Simulation summary

crystal & symmetry & system & theory & result & measured \\
\hline
B4PN3 & Cm & - & PET-OMAD-S (machine-learned potential) & coefficient of linear expansion at room temperature averaged over the three principal axes 3.167 10⁻⁶/K; Grüneisen coefficient at a temperature of 300 K 1.012; isobaric heat capacity C_p at room temperature 90.64 J/(mol K); entropy at 298.15 K 48.240 J/(mol K) & - \\
PtRh3 & No. 221 & - & DFT-PBEsol & coefficient of linear expansion at room temperature averaged over the three principal axes 7.789 10⁻⁶/K; Grüneisen coefficient at a temperature of 300 K 2.345; isobaric heat capacity C_p at room temperature 100.12 J/(mol K); entropy at 298.15 K 131.60 J/(mol K) & - \\
rock-salt ZrC & Fm-3m & at 16 GPa & DFT-PBEsol & coefficient of linear expansion at room temperature averaged over the three principal axes 3.869 10⁻⁶/K; Grüneisen coefficient at a temperature of 300 K 1.392; isobaric heat capacity C_p at room temperature 36.16 J/(mol K); entropy at 298.15 K 29.80 J/(mol K) & ZrC (B1, Fm-3m) at ambient pressure: heat capacity 37.8 J/(mol K); ZrC (Fm-3m) at ambient pressure: standard entropy 33.32 J/(mol K) (298 K); ZrC (fcc, Fm-3m) at ambient pressure: linear thermal expansion coefficient 6.7 10⁻⁶/K \\
InTe-II & - & under 6 GPa pressure & DFT-PBEsol & coefficient of linear expansion at room temperature averaged over the three principal axes 11.23 10⁻⁶/K; Grüneisen coefficient at a temperature of 300 K 1.678; isobaric heat capacity C_p at room temperature 50.24 J/(mol K); entropy at 298.15 K 91.22 J/(mol K) & InTe (I4/mcm) at ambient pressure: heat capacity 50.68 J/(mol K) (298.15 K, adiabatic calorimetry), standard entropy 105.7 J/(mol K) (298 K) \\
RbCsF2 & No. 123 & - & DFT-PBEsol & coefficient of linear expansion at room temperature averaged over the three principal axes 36.83 10⁻⁶/K; Grüneisen coefficient at a temperature of 300 K 1.835; isobaric heat capacity C_p at room temperature 102.72 J/(mol K); entropy at 298.15 K 177.12 J/(mol K) & - \\
V2ZrB6 & No. 166 & - & DFT-PBEsol & coefficient of linear expansion at room temperature averaged over the three principal axes 5.772 10⁻⁶/K; Grüneisen coefficient at a temperature of 300 K 1.516; isobaric heat capacity C_p at room temperature 143.28 J/(mol K); entropy at 298.15 K 104.31 J/(mol K) & - \\
WV & No. 221 & - & PET-OMAD-S (machine-learned potential) & coefficient of linear expansion at room temperature averaged over the three principal axes 6.255 10⁻⁶/K; Grüneisen coefficient at a temperature of 300 K 1.642; isobaric heat capacity C_p at room temperature 46.36 J/(mol K); entropy at 298.15 K 58.96 J/(mol K) & - \\
Ti2NbB6 & R-3m & - & DFT-PBEsol & coefficient of linear expansion at room temperature averaged over the three principal axes 4.771 10⁻⁶/K; Grüneisen coefficient at a temperature of 300 K 1.362; isobaric heat capacity C_p at room temperature 136.89 J/(mol K); entropy at 298.15 K 91.17 J/(mol K) & - \\
CdPb3F8 & Pm-3m & - & PET-OMAD-S (machine-learned potential) & coefficient of linear expansion at room temperature averaged over the three principal axes 26.50 10⁻⁶/K; Grüneisen coefficient at a temperature of 300 K 2.646; isobaric heat capacity C_p at room temperature 298.7 J/(mol K); entropy at 298.15 K 423.4 J/(mol K) & - \\
GaAlP2 & No. 115 & - & PET-OMAD-S (machine-learned potential) & coefficient of linear expansion at room temperature averaged over the three principal axes 3.812 10⁻⁶/K; Grüneisen coefficient at a temperature of 300 K 0.529; isobaric heat capacity C_p at room temperature 85.48 J/(mol K); entropy at 298.15 K 97.16 J/(mol K) & - \\
Nb3TiC4 & No. 221 & - & PET-OMAD-S (machine-learned potential) & coefficient of linear expansion at room temperature averaged over the three principal axes 7.755 10⁻⁶/K; Grüneisen coefficient at a temperature of 300 K 2.173; isobaric heat capacity C_p at room temperature 149.44 J/(mol K); entropy at 298.15 K 138.24 J/(mol K) & - \\
Zn4Li4PN3 & No. 215 & - & PET-OMAD-S (machine-learned potential) & coefficient of linear expansion at room temperature averaged over the three principal axes 18.62 10⁻⁶/K; Grüneisen coefficient at a temperature of 300 K 1.849; isobaric heat capacity C_p at room temperature 248.8 J/(mol K); entropy at 298.15 K 250.3 J/(mol K) & - \\
chalcopyrite GaCuSe2 & - & - & PET-OMAD-S (machine-learned potential) & coefficient of linear expansion at room temperature averaged over the three principal axes 8.129 10⁻⁶/K; Grüneisen coefficient at a temperature of 300 K 0.892; isobaric heat capacity C_p at room temperature 95.24 J/(mol K); entropy at 298.15 K 147.56 J/(mol K) & linear thermal expansion coefficient 13 10⁻⁶/K (chalcopyrite, along a) \\
TiHfC2 & No. 123 & - & DFT-PBEsol & coefficient of linear expansion at room temperature averaged over the three principal axes 5.949 10⁻⁶/K; Grüneisen coefficient at a temperature of 300 K 1.672; isobaric heat capacity C_p at room temperature 73.72 J/(mol K); entropy at 298.15 K 65.20 J/(mol K) & - \\
Cd4Te3Se & No. 215 & - & DFT-PBEsol & coefficient of linear expansion at room temperature averaged over the three principal axes 4.682 10⁻⁶/K; Grüneisen coefficient at a temperature of 300 K 0.501; isobaric heat capacity C_p at room temperature 194.72 J/(mol K); entropy at 298.15 K 371.60 J/(mol K) & - \\
Fe & Fm-3m & - & PET-OMAD-S (machine-learned potential) & coefficient of linear expansion at room temperature averaged over the three principal axes 11.12 10⁻⁶/K; Grüneisen coefficient at a temperature of 300 K 2.622; isobaric heat capacity C_p at room temperature 23.28 J/(mol K); entropy at 298.15 K 25.01 J/(mol K) & Fe (Im-3m): linear thermal expansion coefficient 11.8 10⁻⁶/K (average value), Grüneisen parameter 1.6 (derived from expansion, compressibility and heat capacity); Fe (bcc, Im-3m): heat capacity 25.7 J/(mol K) (293 K); Fe (α, Im-3m): standard entropy 6.52 cal/(mol K) (298 K) \\
rock-salt KBr & Fm-3m & at 1.5 GPa & PET-OMAD-S (machine-learned potential) & coefficient of linear expansion at room temperature averaged over the three principal axes 29.13 10⁻⁶/K; Grüneisen coefficient at a temperature of 300 K 1.558; isobaric heat capacity C_p at room temperature 50.80 J/(mol K); entropy at 298.15 K 91.48 J/(mol K) & KBr (Fm-3m) at ambient pressure: heat capacity 12.52 cal/(mol K) (298 K); KBr (NaCl structure, Fm-3m) at ambient pressure: linear thermal expansion coefficient 39.2 10⁻⁶/K (300 K, X-ray diffraction); KBr (cubic, Fm-3m) at ambient pressure: standard entropy 95.9 J/(mol K) (298 K); KBr (rock salt, Fm-3m) at ambient pressure: Grüneisen parameter 1.448 (single crystal, 300 K) \\
VTa3 & No. 225 & - & PET-OMAD-S (machine-learned potential) & coefficient of linear expansion at room temperature averaged over the three principal axes 8.388 10⁻⁶/K; Grüneisen coefficient at a temperature of 300 K 1.784; isobaric heat capacity C_p at room temperature 97.80 J/(mol K); entropy at 298.15 K 160.84 J/(mol K) & - \\
Ga4AsP3 & No. 215 & - & DFT-PBEsol & coefficient of linear expansion at room temperature averaged over the three principal axes 5.278 10⁻⁶/K; Grüneisen coefficient at a temperature of 300 K 0.719; isobaric heat capacity C_p at room temperature 178.16 J/(mol K); entropy at 298.15 K 223.12 J/(mol K) & - \\
B4As3N & No. 215 & - & DFT-PBEsol & coefficient of linear expansion at room temperature averaged over the three principal axes 4.463 10⁻⁶/K; Grüneisen coefficient at a temperature of 300 K 0.968; isobaric heat capacity C_p at room temperature 129.68 J/(mol K); entropy at 298.15 K 107.20 J/(mol K) & - \\
B1 NaBr & - & - & PET-OMAD-S (machine-learned potential) & coefficient of linear expansion at room temperature averaged over the three principal axes 40.86 10⁻⁶/K; Grüneisen coefficient at a temperature of 300 K 1.665; isobaric heat capacity C_p at room temperature 51.58 J/(mol K); entropy at 298.15 K 86.88 J/(mol K) & linear thermal expansion coefficient 43 10⁻⁶/K (NaCl type), Grüneisen parameter 1.65 (NaCl structure, from thermal data), heat capacity 51.38 J/(mol K) (298 K), standard entropy 83.7 J/(mol K) (B1, 298 K) \\
B1 LiCl & - & under 2.5 GPa pressure & PET-OMAD-S (machine-learned potential) & coefficient of linear expansion at room temperature averaged over the three principal axes 24.82 10⁻⁶/K; Grüneisen coefficient at a temperature of 300 K 1.337; isobaric heat capacity C_p at room temperature 46.52 J/(mol K); entropy at 298.15 K 53.88 J/(mol K) & LiCl (Fm-3m) at ambient pressure: Grüneisen parameter 1.54 (expansion), heat capacity 48.03 J/(mol K) (298.15 K), standard entropy 59.33 J/(mol K) (298.15 K); LiCl (rocksalt, Fm-3m) at ambient pressure: linear thermal expansion coefficient 44 10⁻⁶/K (293 K) \\
La4As3P & No. 221 & - & PET-OMAD-S (machine-learned potential) & coefficient of linear expansion at room temperature averaged over the three principal axes 5.650 10⁻⁶/K; Grüneisen coefficient at a temperature of 300 K 0.940; isobaric heat capacity C_p at room temperature 195.52 J/(mol K); entropy at 298.15 K 349.12 J/(mol K) & - \\
Ta & Im-3m & - & DFT-PBEsol & coefficient of linear expansion at room temperature averaged over the three principal axes 6.713 10⁻⁶/K; Grüneisen coefficient at a temperature of 300 K 1.794; isobaric heat capacity C_p at room temperature 25.42 J/(mol K); entropy at 298.15 K 41.07 J/(mol K) & linear thermal expansion coefficient 6.5 10⁻⁶/K (at STP), Grüneisen parameter 1.67, heat capacity 25 J/(mol K) (293 K, listed as c_v), standard entropy 41.5 J/(mol K) (298 K) \\
Sc3HfN4 & No. 221 & - & PET-OMAD-S (machine-learned potential) & coefficient of linear expansion at room temperature averaged over the three principal axes 7.492 10⁻⁶/K; Grüneisen coefficient at a temperature of 300 K 1.660; isobaric heat capacity C_p at room temperature 150.80 J/(mol K); entropy at 298.15 K 124.96 J/(mol K) & - \\
B2 ScRu & Pm-3m & - & PET-OMAD-S (machine-learned potential) & coefficient of linear expansion at room temperature averaged over the three principal axes 8.967 10⁻⁶/K; Grüneisen coefficient at a temperature of 300 K 1.550; isobaric heat capacity C_p at room temperature 47.28 J/(mol K); entropy at 298.15 K 62.30 J/(mol K) & - \\
rock-salt NaF & No. 225 & - & PET-OMAD-S (machine-learned potential) & coefficient of linear expansion at room temperature averaged over the three principal axes 34.96 10⁻⁶/K; Grüneisen coefficient at a temperature of 300 K 1.620; isobaric heat capacity C_p at room temperature 47.70 J/(mol K); entropy at 298.15 K 52.26 J/(mol K) & linear thermal expansion coefficient 36 10⁻⁶/K (NaCl type), Grüneisen parameter 1.51 (NaCl structure, from thermal data), heat capacity 47.19 J/(mol K) (cubic, single crystal), standard entropy 51.5 J/(mol K) (villiaumite, 298 K) \\
rock-salt CaSe & Fm-3m & - & DFT-PBEsol & coefficient of linear expansion at room temperature averaged over the three principal axes 14.61 10⁻⁶/K; Grüneisen coefficient at a temperature of 300 K 1.466; isobaric heat capacity C_p at room temperature 48.48 J/(mol K); entropy at 298.15 K 69.84 J/(mol K) & heat capacity 48.1 J/(mol K) (B1, 298.15 K), standard entropy 66.94 J/(mol K) \\
3C-SiC & F-43m & at 8 GPa & PET-OMAD-S (machine-learned potential) & coefficient of linear expansion at room temperature averaged over the three principal axes 1.892 10⁻⁶/K; Grüneisen coefficient at a temperature of 300 K 0.630; isobaric heat capacity C_p at room temperature 26.50 J/(mol K); entropy at 298.15 K 16.802 J/(mol K) & SiC (3C, F-43m) at ambient pressure: heat capacity 26.6 J/(mol K) (polycrystal, 298 K, CVD, commercial PureSiC grade); SiC (cubic, F-43m) at ambient pressure: standard entropy 17 J/(mol K); SiC (phase not stated) at ambient pressure: Grüneisen parameter 0.76 (300 K); SiC (β, F-43m) at ambient pressure: linear thermal expansion coefficient 4.3 10⁻⁶/K (ceramic) \\
TaP & Fdd2 & - & PET-OMAD-S (machine-learned potential) & coefficient of linear expansion at room temperature averaged over the three principal axes 5.857 10⁻⁶/K; Grüneisen coefficient at a temperature of 300 K 1.510; isobaric heat capacity C_p at room temperature 43.68 J/(mol K); entropy at 298.15 K 50.42 J/(mol K) & - \\
theta-Al2Cu & I4/mcm & - & PET-OMAD-S (machine-learned potential) & coefficient of linear expansion at room temperature averaged over the three principal axes 18.21 10⁻⁶/K; in-plane (⊥ c) coefficient of linear thermal expansion at room temperature 17.31 10⁻⁶/K; linear thermal expansion coefficient parallel to the c axis at room temperature 20.02 10⁻⁶/K; Grüneisen coefficient at a temperature of 300 K 2.093; isobaric heat capacity C_p at room temperature 71.43 J/(mol K); entropy at 298.15 K 87.72 J/(mol K) & linear thermal expansion coefficient 16.1 10⁻⁶/K, heat capacity 73.56 J/(mol K) (290 to 373 K, mean over 17-100 C) \\
diamond cubic Si & No. 227 & - & PET-OMAD-S (machine-learned potential) & coefficient of linear expansion at room temperature averaged over the three principal axes 1.890 10⁻⁶/K; Grüneisen coefficient at a temperature of 300 K 0.300; isobaric heat capacity C_p at room temperature 20.11 J/(mol K); entropy at 298.15 K 20.22 J/(mol K) & linear thermal expansion coefficient 2.6 10⁻⁶/K (substrate), Grüneisen parameter 0.44 (diamond), heat capacity 20 J/(mol K) (300 K), standard entropy 18.8 J/(mol K) (diamond, 298 K) \\